Simulation summary

Ca2YInSe4 (space group Cmmm)
functional: r2SCAN+rVV10
volume: 27.0 Å³/atom

zinc blende AlAs, uniaxial strain ∥ [111]: +2.25%
functional: PET-MAD-S 1.6 (machine-learned potential)
volume: 23.2 Å³/atom
measured: unstrained AlAs (F-43m): volume 22.67 Å³/atom (diffraction)